Computed values

Calculations on TaVRu2 (space group P4/mmm) with r²SCAN yield a crystal density of 12.34 g/cm³, an average nearest-neighbor distance of 2.671 angstrom, a length of lattice vector a of 4.240 angstrom, a c lattice constant of 3.250 angstrom and a ⟨d_NN⟩ (Ta site, 8-fold coordination) of 2.671 angstrom.

Calculations on CB electrons in LaPdSbO6 (space group P-31c) with r2SCAN + SOC yield a Seebeck coefficient at 600 K and a carrier concentration of 1e+18 cm⁻³ of -780 uV/K, a Seebeck coefficient at 600 K and a carrier concentration of 1e+19 cm⁻³ of -582 uV/K, a Seebeck coefficient at 600 K and a carrier concentration of 1e+20 cm⁻³ of -383 uV/K and a Seebeck coefficient at 600 K and a carrier concentration of 1e+21 cm⁻³ of -183 uV/K.

With r²SCAN, we obtain for YPt4Au8 (space group I4/mmm) a calculated band gap with SOC of 0.00 eV.

Calculations on the V_Cu defect in CuNbO3 (space group C2/m) (site 4g at 0 0.15 0) with r2SCAN with HSE06 band edges (remark: further charges may be stable) yield a FWHM at 300 K of the luminescence from electron capture by a centre of charge 0 of 0.38 eV.

With r²SCAN, we obtain for Sc2Mg3Zr2 (space group Cmmm) an imaginary part of the interband dielectric function at 0.5 eV of 97, an imaginary part of the interband dielectric function at 0.75 eV of 55, an imaginary part of the interband dielectric function at 1 eV of 48, an imaginary part of the interband dielectric function at 1.25 eV of 41, an imaginary part of the interband dielectric function at 1.5 eV of 40 and an imaginary part of the interband dielectric function at 2 eV of 25.

Calculations on KBaAg2Te4 (space group I4mm) with r2SCAN+rVV10 yield a Drude plasma energy ħΩ_p of 4.48 eV, an rms electron group velocity at E_F of 9.93 ×10⁵ m/s, an interconnect figure of merit ρλ of 32.7 ×10⁻¹⁶ Ω m², a lowest plasma frequency ω_p of 0.14 eV, a maximum plasma frequency of 5.48 eV and a resistivity–mean free path product along the best axis of 21.8 ×10⁻¹⁶ Ω m².

Calculations on VCu3P2 (space group P-4m2) with r2SCAN+rVV10 yield a maximum atomic magnetic moment μ_max of 1.63 μ_B, a net magnetization of 0.27 T, an absolute value of the spin polarization at E_F of 63 % and an energetic preference for ferromagnetism over the lowest-lying alternative ordering of 5.7 meV per magnetic atom.

With r²SCAN, we obtain for Ti4V2C3S3 (space group C2/c) a largest sphere-integrated spin magnetic moment of 0.34 μ_B.

With r²SCAN, we obtain for Ca4MgSi2N6 (space group Fddd) a frequency of the strongest IR mode of 866 cm-1, an infrared intensity I_IR of the strongest IR-active phonon of 2388 km/mol, a total integrated IR intensity of 13132 km/mol and a maximum polar-mode LO frequency ω_LO of 960 cm-1.

Measurements on unstrained SiO2 (rutile (stishovite), P42/mnm) find a highest zone-centre phonon of 967 cm⁻¹ (Raman scattering). Calculations on SiO2 (space group C2221) (+1.2% shear strain between [100] and [010]) with PBEsol (remark: without LO-TO splitting) yield an ω_max(Γ) of 1233 cm-1.

Calculations on B on Be's site next to B on Be's site in wurtzite BeO (space group P63mc) with PBE0 (remark: the host may rearrange around B_Be–B_Be(-4); B_Be–B_Be(-4) may not be converged) yield a binding energy for (B_Be–B_Be)^4- formed from B_Be^3- + B_Be^1- (positive if bound) of 2.58 eV.

Calculations on the Si_B defect in Tb3WO6(BO3) (space group P63) with r2SCAN with HSE06 band edges yield a free-to-bound emission linewidth at 300 K (hole capture in charge state 0) of 0.91 eV.

With r²SCAN, we obtain for SrIrO3 (space group C2/c) a worst-axis ρ_0λ of 167 ×10⁻¹⁶ Ω m².

With LDA, we obtain for NaLiCa2SbP (space group Pm) (remark: doubtful: it includes the strain energy of another functional's geometry) a ΔH_f of -0.9 eV/atom.

Measurements on BaAl2O4 (P63) find an optical gap of 6.5 eV (roughly, at 10 K, by ultraviolet excitation spectroscopy, on a powder). Calculations on BaAl2O4 (space group C2) (-3.6% uniaxial strain along [001], other dimensions held) with HISS yield a calculated band gap of 7.0 eV.

With HSE06, we obtain for the K_Ba defect in BaLa2Sc2O7 (space group P42/mnm) (remark: further charges may be stable) a transition level ε(1+/0) measured from the VBM of 0.44 eV, a transition level ε(1+/0) measured down from the CBM of 4.89 eV, a transition level ε(0/1-) measured from the VBM of 0.46 eV and a transition level ε(0/1-) measured down from the CBM of 4.87 eV.

With r²SCAN, we obtain for the Al3Cr/a-SiO2 interface (remark: a learned potential made the glass) an effective work function of the metal on the dielectric of 3.912 eV, a Φ_m of the separated electrode of 4.203 eV and an unrelaxed W_sep of 0.614 J m⁻².

Calculations on Ruddlesden-Popper Ba2SnO4 (+1.5% uniaxial strain along [100]) with PET-MAD-S 1.6 (machine-learned potential) yield an average lattice thermal conductivity at 300 K of 5.760 W m⁻¹ K⁻¹, a κ_L (⊥ c, 300 K) of 6.284 W m⁻¹ K⁻¹, a lattice thermal conductivity κ_L along c at 300 K of 4.711 W m⁻¹ K⁻¹ and a lattice thermal conductivity (κ_xx + κ_yy + κ_zz)/3 at 300 K with one isotope per element of 5.791 W m⁻¹ K⁻¹.

With an optimally tuned hybrid with spin-orbit coupling, we obtain for BSe (space group R-3m) a calculated band gap of 2.8 eV.

With HSE06, we obtain for Ca2NiPoO6 (space group P21/c) a size of the largest magnetic moment inside any nickel atomic sphere of 1.70 μ_B.

With r2SCAN+U+rVV10, we obtain for Co(BF4)2 (space group C2/c) a nearest-neighbour B–F distance of 1.34 angstrom and a nearest-neighbour Co–F distance of 2.01 angstrom.

With r2SCAN+rVV10, we obtain for PtSiSb2 (space group Pbcn) a magnetic moment of 0.0 Bohr magnetons per atom.

With r²SCAN, we obtain for the Mg2Cu/4H-SiC(000-1) contact an interface energy of 1.27 J m⁻².

Calculations on La3BO3N2 (space group Pnma) (at 300 K) with r²SCAN yield a κ_L ∥ a (within one 100 nm grain) of 1.9 W m⁻¹ K⁻¹, a κ_L ∥ b (within one 100 nm grain) of 3.3 W m⁻¹ K⁻¹ and a single-grain lattice thermal conductivity κ_l (c axis, 100 nm grain) of 1.9 W m⁻¹ K⁻¹.